Calculated properties

orthorhombic C₆H₁₃ClN₂ (space group No. 36) was studied in r2SCAN+D3(BJ), where its lattice constant b equals 10.05 Å, its lattice constant c equals 9.933 Å, its density equals 1.395 g/cm³, its mean distance to the nearest neighbour equals 1.144 Å, its shortest distance from H to its first shell of neighbours equals 1.056 Å and its longest distance from H to its first shell of neighbours equals 1.090 Å. In the lab, it shows a = 7.263, b = 10.065, c = 10.079 Å (120 K, diffraction, on the paper's own axes).